orthorhombic lanthanum tantalate, biaxially strained by -3.6% in the (010) plane, cell otherwise fixed by DFT (r2SCAN) => lowest zone-center optical phonon frequency (negative if imaginary) 77.49 cm⁻¹, average ε∞ 4.744, static refractive index n(0) averaged over directions 2.178; vs lab value: unstrained LaTaO4 (monoclinic P21/c): electronic permittivity = 4.63 (ceramic, 300 K, infrared reflectivity fit)
CuIn (P6_3/mmc, #194) by rev-vdW-DF2 => lowest zone-center optical phonon frequency (negative if imaginary) 96.96 cm⁻¹